1. ZrIrSi [Pnma]: r²SCAN first-neighbor distance r(Ir–Si) 2.44 Å, first-neighbor distance r(Zr–Si) 2.81 Å
2. Mg2CoIrP2 [Ibam]: HSE theoretical band-gap energy 0.00 eV
3. Ca2Rh2In [Immm]: r²SCAN E_f -0.57 eV/atom
4. CuRhS2 [P21/m]: r2SCAN + spin-orbit coupling spin-orbit-induced spin splitting in the valence band 0.00 meV, linear-in-k valence-band spin-splitting parameter 0.00 eV Å, CB spin splitting 0.00 meV, conduction band spin splitting parameter αc 0.00 eV Å
5. half-Heusler ZrCoBi: Boltzmann equation in r2SCAN off-diagonal share of the lattice thermal conductivity at 300 K from r2SCAN Boltzmann transport 0.48 %, lattice thermal conductivity anisotropy ratio κ_max/κ_min at 300 K (BTE, r2SCAN) 1.00, smallest principal value of the lattice thermal conductivity tensor at 300 K from the Boltzmann transport equation with r²SCAN 17.20 W/m·K, mean relative phonon linewidth at 300 K (BTE, r2SCAN) 0.50 %, avg. lattice thermal conductivity (LTC) at 300 K with the r2SCAN meta-GGA 17.2 W/m·K [expt.: thermal conductivity = 16.2 W/(m K) (polycrystal, 98.1% dense, 295 K, less the electrons' part, laser flash)]
6. CuCdF4 [I4/mcm]: HSE HSE06 maximum zone-center phonon frequency without the non-analytical term correction 499 1/cm, integrated molar absorption coefficient of the strongest IR line at the HSE06 level 318 km/mol per formula unit, volume-normalized sum of all IR mode intensities calculated with HSE06 16.55 km/mol per Å³, fraction of the total IR intensity in the strongest line (HSE06) 26 %, strongest IR-active phonon frequency from the HSE06 hybrid functional 444 1/cm
7. SrGeTeO6 [P312]: r²SCAN Kurtz–Perry effective second-harmonic generation coefficient dKP 0.83 pm/V, d_max for E(2ω) ∥ E(ω) 1.20 pm/V, Miller's rule coefficient Δ 0.075 pm/V
8. Mg2Cu3Ga [R-3m]: r²SCAN atomic volume 14.6 A^3/atom